K2S3O6 (Pnma, Z = 4, diffraction) | measured | cell volume 767 Å³
Zn4B6SO12 (I-43m, Z = 2, 40 K, diffraction) | measured | cell volume 445 Å³